DFT results

| formula | space group | case | theory | remark | result | experiment |
|---|---|---|---|---|---|---|
| MoxW1−xS2 (x = 0.25)/WTeSe heterobilayer | - | - | r²SCAN+rVV10 | - | interlayer adhesion energy 17.73 meV/Å^2; interlayer separation 3.477 Å; interface dipole energy 0.009 eV | - |
| KFe2IO6 | R3 | - | r2SCAN | - | computed lowest direct band-gap energy E_dir 2.081 eV | - |
| Cr3CoAs4 | P2/m | - | r2SCAN | - | volume 15.9 Å3/atom | - |
| Ag2CuAl2V3O12 | C2/c | - | HSE06 | - | computed bandgap energy 2.04 eV | - |
| SnTa2O6 | C2/m | - | r2SCAN | - | distance to the convex hull 108 meV per atom; cohesion energy 6.66 eV atom⁻¹; density ρ 7.35 g/cm3; formation energy per atom including spin-orbit coupling -2.627 eV atom⁻¹ | - |
| Ti2O(AsO4)2·H2O | C2 | - | r2SCAN | - | distance to the convex hull 0.0 meV per atom; cohesion energy 5.04 eV atom⁻¹; density ρ 3.69 g/cm3 | - |
| Al2Sn(BO3)2F2 | I41/amd | Sn vacancy defect (VSn) | r²SCAN with HSE06 band edges | further charges may be stable | double acceptor level (-2/-1) above Ev 2.91 eV; double acceptor level (-2/-1) below Ec 2.42 eV | - |
| InGeF5 | Immm | - | HSE06 | - | computed direct gap Eg^dir 5.18 eV; computed energy gap including spin-orbit interaction 4.04 eV | - |
| RbPbSbO4 | P21/m | - | r2SCAN | - | computed bandgap energy 3.39 eV | - |
| Ba7Ca | Fm-3m | - | r2SCAN | - | magnetization M 0.00 μ_B/atom | - |
| KMnAs | P4/nmm | on the lattice of BaMnAs | TASK | - | mean density of states in a window of roughly ±0.2 eV centred on EF 0.502 states/eV per atom; near-EF spin polarization -16.77 %; largest local magnetic moment (spin contribution) 3.896 μB | unstrained KMnAs (P4/nmm): ordered moment = 4.03 μB (powder, for Mn, 14 K, neutron diffraction) |
| CaCu3Al2 | P6/mmm | - | r2SCAN | - | K0 92 GPa | - |